formula, space group, system, functional, remark, result, experiment
Al2B4PAs5, Cm, "neutral aluminum vacancy defect (v(Al)) (next to 2 As and 2 P), 36-atom supercell, referenced to the pure elements", PET-OMat-S (machine-learned potential), -, ΔE_f 1.31 eV, -
rock salt gallium telluride, -, "(001) surface, d_slab = 8.7 Å", r2SCAN-L, -, calculated energy gap 0.00 eV, "bulk GaTe (layered, C2/m): band gap = 1.66 eV (300 K)"
CuAl2AsS2, I-4m2, -, r2SCAN, -, hole conductivity effective mass (directional harmonic mean) 0.588 m0, -
FeAl6, Cmcm, "Fe 2p core level, reference: LaFePO, in space group 129", r2SCAN, -, Fermi-level-referenced binding energy (BE) 707.06 eV; XPS chemical shift 0.26 eV; ΔBE (initial-state contribution) 0.18 eV; BE shift due to core-hole screening 0.08 eV, -
"amorphous ZnO–SnO2–WO3–In2O3 (75.9 mol% ZnO, 14.4 mol% SnO2, 7.2 mol% WO3, 2.6 mol% In2O3)", -, -, r2SCAN+rVV10, a learned potential made the glass, density 6.117 g/cm³; elastic modulus 97.613 GPa; ⟨CN_cation⟩ 4.624; mean nearest-neighbour bond distance 1.999 Å; per-atom formation energy -1.695 eV/atom, -
FeCoPd4, C2/m, -, r2SCAN, -, density of states at the Fermi level 0.49 per eV per atom, -
GaPSeS3, P1, "substitutional fluorine on the selenium site (F(Se)), in the growth regime where the defect forms most readily", r2SCAN with HSE06 band edges, -, energy of defect formation with the Fermi level at the gap centre 1.26 eV, -
Pd2Sn3, P-3m1, -, r2SCAN, -, E_f -0.28 eV/atom, -
scheelite-type calcium molybdate, I41/a, -, revPBE, -, calculated minimum vertical gap between the valence and conduction bands 3.44 eV, "band gap = 4.76 eV (single crystal, optical absorption edge)"
Lu2Si2Se7, C2/m, -, B3PW91, -, calculated energy gap 1.74 eV, -
Ca4Bi2O (001)/MgF2 (100), -, -, r2SCAN+rVV10, -, work of separation per unit area 0.804 J m⁻²; smallest cross-interface atomic separation 2.25 Å; interfacial dipole energy -0.455 eV, -
ZrTaB3, Cmcm, -, r2SCAN, -, shear modulus G 230 GPa; Young's modulus E 536 GPa; negative ratio of transverse to axial strain 0.17; density 9.51 g/cm³; incompressibility K 268 GPa; universal anisotropy 0.15, -
BaSi, Cmcm, (010) surface, r2SCAN, -, vacuum work function 1.52 eV, -
CsTlMoCl6, P312, -, r2SCAN+U+rVV10, -, convex hull distance ΔE_hull 115 meV/atom; density 3.37 g/cm³; heat of formation with spin-orbit effects included -1.340 eV/atom, -
Sc3ZnAl2, P4/mmm, -, r2SCAN, -, density of states at the Fermi level 0.50 per eV per atom, -
ScBr3, R-3, -, r2SCAN+rVV10 shifted to the HSE06 gap, -, optical absorption edge at 1 μm⁻¹ (direct transitions only) 4.39 eV; calculated optical absorption onset relative to E_g 0.21 eV; optical absorption edge at 10 μm⁻¹ (direct transitions only) 4.46 eV; α at 589 nm (direct transitions only) 0.00 per μm; theoretical maximum power conversion efficiency of a 0.5 μm thick solar cell from direct absorption 0.0 %, -
Rb24Pb7AsF48, P1, -, r2SCAN, the magnetic order is undecided, highest magnetic moment on any atom 0.17 μ_B; saturation magnetization 0.01 T; energy of the lowest non-ferromagnetic order relative to the ferromagnetic state -1 meV per magnetic atom, -
Ce2Ir3Si5, Ibam, -, r2SCAN, -, magnitude of the Ce spin magnetic moment with spin-orbit coupling 0.60 μ_B, -
ordered Ge0.5Si0.5O2, Cmmm, under biaxial strain of -3% in the (001) plane, MACE-MPA-0+D3(BJ) (machine-learned potential), -, volume 8.4 Å³/atom, -
Sr3Ga3SbSi2O14, P321, "neutral Si vacancy, Si-rich", r2SCAN, -, Δμ_tot 0.0 μ_B, -
Na6FeS4, P63mc, -, r2SCAN, -, convex hull distance ΔE_hull 25 meV/atom; cohesive energy 3.24 eV/atom; density 2.27 g/cm³, -
K3Ho(PO4)2, P21/m, -, r2SCAN, -, "RMS atomic displacement (K, a axis, 298 K) 0.109 Å; rms vibrational amplitude of K in the b direction at 298 K 0.122 Å; rms displacement of K along c at 298 K 0.106 Å; RMS atomic displacement (Ho, a axis, 298 K) 0.078 Å; rms vibrational amplitude of Ho in the b direction at 298 K 0.075 Å; rms displacement of Ho along c at 298 K 0.074 Å", -
V2FePd8, C2/m, -, r2SCAN, -, E_f -0.22 eV/atom, -
BaTi6O12, P-1, -, r2SCAN+U shifted to the HSE06 gap, -, calculated optical absorption onset relative to E_g 0.11 eV; optical absorption edge at 10 μm⁻¹ (direct transitions only) 1.61 eV; theoretical maximum power conversion efficiency of a 0.5 μm thick solar cell from direct absorption 29.0 %, -
LiMnCrO4, Imma, -, r2SCAN+U, -, electron m* (∥ a) 1.0 m0; m_e*[010] 1.7 m0; m_e* along c 13 m0, -
NaY3SiS7, P63, calculated at 600 K, r2SCAN, -, κ_lat (a axis) 1.1 W/mK; LTC along the b-axis 1.1 W/mK; lattice part of the thermal conductivity along c 1.4 W/mK, -
NaGdOs3Si3, P4/nmm, -, r2SCAN, -, E_f -0.45 eV/atom, -
NiIn4C2, P-3, -, r2SCAN, -, density 6.67 g/cm³; decomposition energy (negative if stable) 60 meV/atom; cohesive energy 4.24 eV/atom; total DOS at the Fermi energy 0.29 per eV per atom, -
Tl2Ge2O5, C2, (001) surface, r2SCAN, -, valence band maximum below the vacuum level 5.45 eV, -
C18H13Cl2NO3, P-1, -, r2SCAN+rVV10, -, mean C Bader volume 9.7 Å³; mean H Bader volume 6.5 Å³; mean O Bader volume 15.0 Å³; mean N Bader volume 15.3 Å³; mean Cl Bader volume 29.7 Å³, -
AmSn(PO4)2, C2/m, -, r2SCAN, -, magnitude of the Am spin magnetic moment with spin-orbit coupling 6.18 μ_B; net spin moment μ_S from a spin-orbit calculation 6.82 μB per formula unit, -
Y6Ru5In, Cmmm, -, r2SCAN, -, EFG V_zz (In) 1.34 ×10²¹ V/m²; EFG asymmetry parameter η at the In site 0.81; absolute value of the nuclear quadrupole coupling constant of indium 25.0 MHz; highest In NQR frequency 3.94 MHz, -